Computed values

Compound; Space group; System; Theory; Remark; Result; observed
SrRh2BP; P4/nmm; -; r²SCAN; -; "logarithmic mean energy of the phonons that couple in r2SCAN 20.1 meV; London penetration depth without defects in r2SCAN 70 nm; coherence length without defects in r2SCAN 197 nm; spread of the superconducting gap over the Fermi surface in r2SCAN 46 %; product of λ and the phonons' mean square energy in r2SCAN 398 meV²"; -
KGd3S5; Cmcm; -; GGA-PBE; -; "largest atomic moment 6.86 μB; magnetisation 0.00 T; lead of parallel spins over the best other order -6 meV per magnetic atom"; -
ZnIn2Te4; I-4; -; r²SCAN with spin-orbit coupling; -; "share of the conduction edge's spins on one axis in r2SCAN 50 %; spin splitting at the conduction edge in r2SCAN 2 meV; spin splitting at the valence edge in r2SCAN 2 meV; split-off energy of the valence edge in r2SCAN 0.808 eV; Rashba coefficient of the conduction edge in r2SCAN 0.28 eV Å"; -
LiScSiO4; I-4; -; r²SCAN; -; volume 12 Å³/atom; LiScSiO4 (Pnma): volume 10.70 Å³/atom (diffraction)
YNbGeH; I4/mmm; -; GGA-PBEsol; -; "density 6.81 g/cm³; states at Fermi level 0.32 per eV per atom"; -
NaB2P2; Pmm2; -; r²SCAN; -; "density 2.08 g/cm³; energy above competing phases 264 meV/atom; cohesive energy 4.25 eV/atom; states at Fermi level 0.24 per eV per atom"; -
crystal of CuInSe2 grown at anion share 0.8, copper share 0.5 and a temperature of 450 °C, with lithium doping of 10^15.7 per cm³; -; -; VASP (PBEsol with hybrid band edges); -; "log10 of the holes per cm³ 16.14; acceptor level 0.0386 eV; log10 of the compensating charge per cm³ 19.39; supersaturation -0.865 eV"; -
WOsSi; F-43m; -; rev-vdW-DF2; -; formation energy -0.1 eV/atom; -
Cu3TeS3Cl; R3m; -; HSE; -; formation energy -0.3 eV/atom; -
wurtzite BN; -; -; GGA-PBE; without LO-TO splitting; highest zone-center phonon frequency 1111 cm-1; BN (hexagonal, AA' stacking, P63/mmc): highest zone-centre phonon 1366 cm⁻¹ (Raman spectroscopy)
CsMn4As3; P4/mmm; -; r²SCAN+rVV10; -; "density 5.18 g/cm³; energy above competing phases -56 meV/atom; cohesive energy 3.56 eV/atom"; -
CsAgSe; Cmcm; -; GGA-PBE; -; net magnetic moment 0.0 μB/atom; -
PtIrBrCl7; C222; -; r²SCAN+rVV10; -; "density 4.96 g/cm³; energy above competing phases 12 meV/atom; cohesive energy 3.06 eV/atom"; -
In(OH)3; P1; -; r²SCAN+rVV10; -; formation energy -1.4 eV/atom; In(OH)3 (Im-3): formation enthalpy -895 kJ/mol, or -1.33 eV/atom (298 K)
ZnBe3I4Br4; C2; -; r²SCAN+rVV10; -; "mean mass of the heavier carrier 3.71 mₑ; ratio of the heavier carrier's mean mass to the lighter one's 2.23"; -
β-TiCl3; -; -; r²SCAN+rVV10; -; lead of parallel spins over the best other order -32 meV per magnetic atom; -
LiAlSi; F-43m; (110)-plane biaxial strain: +1%; DFT-LDA; without LO-TO splitting; highest zone-center phonon frequency 380 cm-1; -
Ag2ZrBr6; P-31c; -; r²SCAN+rVV10; -; "density 5.12 g/cm³; energy above competing phases 16 meV/atom; cohesive energy 3.41 eV/atom"; -
Ag3S8; R-3; -; r²SCAN; -; volume 21 Å³/atom; -
Ag2TiBr6; C2/m; -; rev-vdW-DF2; -; density 4.97 g/cm³; -
Zr2NbMoC4; P-6m2; -; r²SCAN; -; net magnetic moment 0.0 μB/atom; -
ScAlO3; P63/mmc; -; r²SCAN+rVV10; -; calculated least direct gap 5.14 eV; -
sphalerite-type CdSe; -; under uniaxial strain of -2.4% in the [001] direction; GW (G₀W₀@PBE); -; calculated band gap 1.2 eV; unstrained CdSe (zincblende, F-43m): band gap 1.67 eV
Ce3Ta2N6; I4/mmm; -; r²SCAN; the magnetic order is undecided; "largest atomic moment 0.91 μB; magnetisation 0.22 T; size of the spin polarisation at Fermi level 59 %; lead of parallel spins over the best other order 2 meV per magnetic atom"; -
Ag2HgSnTe4; I-4; -; HSE; -; calculated least direct gap 0.50 eV; -
Rb4Cl3F; Pm-3m; -; GGA-PBEsol; -; "shear modulus (Hill average) 9.14 GPa; Young's modulus (Hill average) 23.41 GPa; highest zone-centre vibration of the computed cell 143.7 cm⁻¹; Poisson's ratio (Hill average) 0.280; longitudinal speed of sound in a polycrystal 3.173 km/s; transverse speed of sound in a polycrystal 1.753 km/s"; -
L12 LaPd3; Pm-3m; -; PET-OMAD-S (machine-learned potential); -; bulk modulus 235 GPa; -
Pb2(SO4)F2; C2/c; -; r²SCAN; -; "density 6.98 g/cm³; energy above competing phases -5 meV/atom; cohesive energy 4.33 eV/atom"; density 6.96 g/cm³ (grandreefite, single crystal, calculated from X-ray cell)
Sn2As12P7; P-3; wavelength: 633, thickness: 10; r²SCAN; -; "mean absorption of a small sphere in water from 400 to 700 nm 7.6 μm² per μm³; mean absorption of a small sphere in water from 700 to 1350 nm 4.1 μm² per μm³; mean ε2 of the transitions between bands from 800 to 2500 nm 9.3"; -
Mn5Si3; P63/mcm; +3% (0001) biaxial strain, out-of-plane dimension fixed; PET-OMat-S (machine-learned potential); -; "energy relative to the unstrained cell 16.70 meV/atom; mean in-plane stress, positive in tension 6.114 GPa"; -
SrAsCl; Pnma; -; GGA-PBE; -; "density 4.01 g/cm³; energy above competing phases 62 meV/atom; cohesive energy 3.60 eV/atom"; -
RbPaS3; P63/mmc; -; r²SCAN+rVV10; -; volume 31 Å³/atom; -